Simulation summary

Crystal & Symmetry & Theory & Result & observed \\
\hline
Li2SrTa2O7 & I4/mmm & r2SCAN shifted to the HSE06 gap & long-wavelength limit of the optical refractive index n$_∞$ 2.00; optical dielectric constant 4.00; index of refraction at 589 nm 2.04; long-wavelength refractive-index anisotropy 0.029; birefringence at 589 nm 0.025; Abbe no. 32 & - \\
monoclinic K$_3$VO$_2$(SO$_4$)$_2$ & P2$_1$ & r2SCAN shifted to the HSE06 gap & long-wavelength limit of the optical refractive index n$_∞$ 1.61; optical dielectric constant 2.59; index of refraction at 589 nm 1.63; long-wavelength refractive-index anisotropy 0.075; birefringence at 589 nm 0.082; Abbe no. 40 & - \\
orthorhombic EuCm$_3$V$_4$O$_{16}$ & C222 & r2SCAN shifted to the HSE06 gap & long-wavelength limit of the optical refractive index n$_∞$ 1.99; optical dielectric constant 3.97; index of refraction at 589 nm 2.04; long-wavelength refractive-index anisotropy 0.137; birefringence at 589 nm 0.151; Abbe no. 20 & - \\
Cd3MnTe4 & Pmm2 & r2SCAN+rVV10 shifted to the HSE06 gap & long-wavelength limit of the optical refractive index n$_∞$ 2.64; optical dielectric constant 6.99; index of refraction at 589 nm 3.08; long-wavelength refractive-index anisotropy 0.006; birefringence at 589 nm 0.015; direct optical absorption onset E$_{onset}$ at 1 μm⁻¹ 2.05 eV & - \\
orthorhombic BaY$_2$PdSe$_4$ & Cmcm & r2SCAN+rVV10 shifted to the HSE06 gap & long-wavelength limit of the optical refractive index n$_∞$ 2.79; optical dielectric constant 7.76; index of refraction at 589 nm 3.00; long-wavelength refractive-index anisotropy 0.111; birefringence at 589 nm 0.239; direct optical absorption onset E$_{onset}$ at 1 μm⁻¹ 1.48 eV & - \\
monoclinic Li$_{10}$PbSi$_2$O$_{10}$ & C2/m & r2SCAN shifted to the HSE06 gap & long-wavelength limit of the optical refractive index n$_∞$ 1.76; optical dielectric constant 3.11; index of refraction at 589 nm 1.80; long-wavelength refractive-index anisotropy 0.060; birefringence at 589 nm 0.074; Abbe no. 30 & - \\
monoclinic Y$_2$MgF$_8$ & C2/m & r2SCAN shifted to the HSE06 gap & long-wavelength limit of the optical refractive index n$_∞$ 1.48; optical dielectric constant 2.20; index of refraction at 589 nm 1.49; long-wavelength refractive-index anisotropy 0.039; birefringence at 589 nm 0.040; Abbe no. 100 & - \\
Ba5Si2N6 & P212121 & r2SCAN shifted to the HSE06 gap & long-wavelength limit of the optical refractive index n$_∞$ 2.38; optical dielectric constant 5.66; index of refraction at 589 nm 2.55; long-wavelength refractive-index anisotropy 0.078; birefringence at 589 nm 0.106; direct optical absorption onset E$_{onset}$ at 1 μm⁻¹ 2.69 eV & - \\
beta-ReCl$_4$ & P2/c & r2SCAN+rVV10 shifted to the HSE06 gap & long-wavelength limit of the optical refractive index n$_∞$ 2.28; optical dielectric constant 5.20; index of refraction at 589 nm 2.50; long-wavelength refractive-index anisotropy 0.341; birefringence at 589 nm 0.517; direct optical absorption onset E$_{onset}$ at 1 μm⁻¹ 2.42 eV & - \\
monoclinic ScGeF$_7$ & P2$_1$/m & r2SCAN shifted to the HSE06 gap & long-wavelength limit of the optical refractive index n$_∞$ 1.48; optical dielectric constant 2.19; index of refraction at 589 nm 1.49; long-wavelength refractive-index anisotropy 0.024; birefringence at 589 nm 0.025; Abbe no. 86 & - \\
Pb4ScTa3O13 & R3m & r2SCAN shifted to the HSE06 gap & long-wavelength limit of the optical refractive index n$_∞$ 2.32; optical dielectric constant 5.37; index of refraction at 589 nm 2.41; long-wavelength refractive-index anisotropy 0.055; birefringence at 589 nm 0.062; Abbe no. 18 & - \\
54R-ZnS & R3m & r2SCAN shifted to the HSE06 gap & long-wavelength limit of the optical refractive index n$_∞$ 2.28; optical dielectric constant 5.21; index of refraction at 589 nm 2.37; long-wavelength refractive-index anisotropy 0.004; birefringence at 589 nm 0.005; Abbe no. 20 & ZnS (phase not stated): refractive index 2.37 (single value); ZnS (wurtzite, P63mc): size of the birefringence 0.004 (single crystal, at 1400 nm); ZnS (zincblende, F-43m): electronic permittivity 5.07 \\
alpha-TeO$_2$ & - & r2SCAN shifted to the HSE06 gap & long-wavelength limit of the optical refractive index n$_∞$ 2.21; optical dielectric constant 4.86; index of refraction at 589 nm 2.29; long-wavelength refractive-index anisotropy 0.115; birefringence at 589 nm 0.126; Abbe no. 20 & refractive index 2.26 (at 633 nm), electronic permittivity 5.38 (alpha, tetragonal paratellurite, single crystal, along c, 300 K, FT-IR reflectance), size of the birefringence 0.16 (paratellurite, single crystal, at 589 nm) \\
Li4ZnTeO6 & C2 & r2SCAN shifted to the HSE06 gap & long-wavelength limit of the optical refractive index n$_∞$ 1.80; optical dielectric constant 3.23; index of refraction at 589 nm 1.82; long-wavelength refractive-index anisotropy 0.022; birefringence at 589 nm 0.023; Abbe no. 52 & - \\
hexagonal BaAsN & P$\bar{6}$m2 & r2SCAN+rVV10 shifted to the HSE06 gap & long-wavelength limit of the optical refractive index n$_∞$ 3.83; optical dielectric constant 14.6; index of refraction at 589 nm 2.17; long-wavelength refractive-index anisotropy 0.766; birefringence at 589 nm 0.358; direct optical absorption onset E$_{onset}$ at 1 μm⁻¹ 0.81 eV & - \\
orthorhombic antiperovskite Ca$_3$PN & - & r2SCAN shifted to the HSE06 gap & long-wavelength limit of the optical refractive index n$_∞$ 2.52; optical dielectric constant 6.34; index of refraction at 589 nm 2.81; long-wavelength refractive-index anisotropy 0.025; birefringence at 589 nm 0.062; direct optical absorption onset E$_{onset}$ at 1 μm⁻¹ 2.23 eV & - \\